PET-OMat-S (machine-learned potential) run on KSrBi (F-43m) finished: longitudinal wave velocity of the polycrystalline aggregate = 2.693 km/s, shear sound speed (polycrystalline) = 1.413 km/s, elastic Debye temperature θD = 131.3 K
DFT-HSE06 run on K2CuBr2Cl2 (No. 69) finished: calculated smallest valence-to-conduction band separation at the same k-point = 2.56 eV
DFT-r2SCAN run on NiTi5P2S4 (Pmma) (remark: the magnetic order is undecided) finished: magnetic moment per atom = 0.06 Bohr magnetons per atom
DFT-r2SCAN run on Zr4GaN2 (No. 63) finished: superconducting Tc (mu* = 0.10) = 0.35 K, superconducting Tc (mu* = 0.16) = 0.00 K
r2SCAN+rVV10 run on In2SnTe (I-42d) finished: shear modulus of elasticity = 17 GPa, Young's modulus E = 44 GPa
DFT-HSE06 run on Rb2NaBP2 (No. 12) finished: calculated smallest valence-to-conduction band separation at the same k-point = 2.62 eV, calculated fundamental gap including spin–orbit effects = 2.51 eV
DFT-r2SCAN run on Li4Am(BO3)2 (P42/mnm) finished: effective mass of electrons along the crystallographic c axis = 0.20 m0
r2SCAN+rVV10 run on C8H14B2F8N2 (No. 14) finished: hole effective mass along [010] = 17 m0
r2SCAN+rVV10 run on La2Fe2I (No. 194), (10-13) facet, outermost layer LaFe, subsurface LaFe and I finished: La surface-atom displacement along the outward normal, referenced to the slab center = -0.09 angstrom, Fe surface-atom displacement along the outward normal, referenced to the slab center = 0.07 angstrom
DFT-r2SCAN run on Nb6Cr5Mn (No. 71) finished: on-site magnetic moment m_Mn = 0.70 μ_B
r2SCAN+rVV10 run on C28H16Cu2FeN12 (P-1) finished: energy above the ground-state hull = 283 meV/atom, cohesive energy Ec = 5.36 eV per atom, density ρ = 1.80 g/cc
DFT-r2SCAN run on ferroelectric LiNbO3 (R3c) (remark: without LO-TO splitting) finished: highest Γ-point phonon frequency = 889 1/cm [observed: LiNbO3 (R-3): highest zone-centre phonon 738 cm⁻¹ (powder, Raman scattering)]